* Ba2BiTaO6 (space group Pmm2): HSE06 hybrid DFT calculated direct band gap 3.192 eV; vs expt.: Ba2BiTaO6 (R-3): band gap = 3.2 eV (film, 40 nm, optical absorption)
* KP (space group P2_12_12_1): r²SCAN and r²SCAN+rVV10 index of refraction for a-polarized light 2.798, refractive index for polarisation parallel to the b-axis 2.162, n (E ∥ c) 2.151